[rMS-RPBEl] AgInHfS₃ (No. 63), (010)-oriented surface, 7.5 Å slab: calculated energy gap = 0.67 eV
[DFT-HSE06] C₁₂H₁₃N₃O₆ (No. 4): calculated energy gap = 3.11 eV
[N12] Nb₄AgPd (No. 65): calculated energy gap = 0.00 eV
[DD-r2SCANH] InMgF₃ (No. 221): calculated energy gap = 4.81 eV
[DFT-r2SCAN] Ga₄OSe₄ (No. 8): calculated energy gap = 1.88 eV
[DFT-HSE06] YNi₄GaAl₂ (No. 166): calculated energy gap = 0.00 eV
[DFT-HSE06] scandium(III) sulfide (No. 148): calculated energy gap = 2.44 eV; vs experiment: Sc2S3 (Fddd): band gap 2.8 eV
[WC] InGa₃TlSb₅ (No. 160): calculated energy gap = 0.00 eV
[r2SCAN+U] Ca2Co2O5 (Ima2): calculated energy gap = 0.00 eV
[DFT-HSE06] Ce₂UTaN₆ (No. 14): calculated energy gap = 0.88 eV
[DFT-HSE06] RbSi₂O₄(OH) (No. 12): calculated energy gap = 6.51 eV
[DFT-HSE06] tin sesquioxide (No. 14): calculated energy gap = 2.48 eV
[DFT-r2SCAN] MgBi2O6 (P42/mnm), +2% biaxial strain in the (001) plane: calculated energy gap = 0.00 eV; vs experiment: unstrained MgBi2O6 (trirutile, P42/mnm): band gap 1.66 eV (powder, UV-Vis diffuse reflectance)
[r2SCAN+rVV10] ErH₂(BH₄) (No. 2) (remark: 4f levels left out): calculated energy gap = 1.48 eV
[r2SCAN+rVV10] C₂₂H₂₄Se₄ (No. 2): calculated energy gap = 1.54 eV
[DFT-HSE06] K₂Cr₂TiTe₆ (No. 12): calculated energy gap = 0.44 eV
[DFT-HSE06] Li₂RuTeO₆ (No. 34): calculated energy gap = 1.73 eV
[HISS] TaNb₃Ni₂ (No. 38): calculated energy gap = 0.00 eV
[r2SCAN+rVV10] gold monoselenide (No. 87): calculated energy gap = 0.00 eV; vs experiment: AuSe (α, C2/m): band gap 0.6 eV (bulk)
[DFT (LDA)] Ra₂YMoO₆ (No. 225), under biaxial strain of -0.75% in the (001) plane: calculated energy gap = 0.00 eV
[DFT-r2SCAN] LuOs2B2 (Fddd): calculated energy gap = 0.00 eV
[DFT-HSE06] CaLuTeSe (No. 160): calculated energy gap = 0.00 eV
[DFT-r2SCAN] Ta₆W (No. 12), under biaxial strain of +4.5% in the (010) plane: calculated energy gap = 0.00 eV
[DFT-HSE06] Rb₃CePr₂S₆ (No. 12) (remark: 4f levels left out): calculated energy gap = 2.89 eV
[revM11] Ca₂PtO₄ (No. 55): calculated energy gap = 8.43 eV
[DFT-HSE06] SrNiPdBi₂ (No. 11): calculated energy gap = 0.00 eV
[DFT-HSE06] B₄P₂BiSb (No. 115): calculated energy gap = 0.80 eV
[HSE12s] delafossite InAgO₂ (No. 166), [1-100]–[11-20] shear strain: +2.25%: calculated energy gap = 1.83 eV; vs experiment: unstrained InAgO2 (R-3m): optical gap 1.9 eV (optical onset)
[DFT-HSE06] RbMnF₄ (No. 14): calculated energy gap = 3.75 eV
[DFT (LDA)] WO3 (Pbcn), +1% uniaxial strain along [100], other dimensions held: calculated energy gap = 1.48 eV; vs experiment: unstrained WO3 (P21/c): band gap 2.8 eV (approximate)
[DFT-HSE06] CsAlTe₂ (No. 71): calculated energy gap = 2.39 eV
[DFT-PBEsol] titanium dioxide (No. 12): calculated energy gap = 2.95 eV; vs experiment: TiO2 (phase not stated): band gap 2.9 eV